Computed values

fluorite CdF₂ (Fm3̄m), same cell size and shape as HgF₂
functional: PBEsol
bulk modulus: 70 GPa
measured: unstrained CdF2 (fluorite, Fm-3m): bulk modulus 105.4 GPa (295 K, adiabatic, ultrasonic pulse)

Mo2O5 (Cmmm)
functional: r2SCAN+U
bulk modulus: 216 GPa

half-Heusler TiPtGe (F-43m), at 3 GPa
functional: PBEsol
bulk modulus: 182 GPa

zinc-blende BeSe (F-43m), +2.4% uniaxial strain along [110]
functional: PBEsol
bulk modulus: 76 GPa
measured: unstrained BeSe (zinc blende (B3), F-43m): bulk modulus 92.2 GPa (powder, 300 K)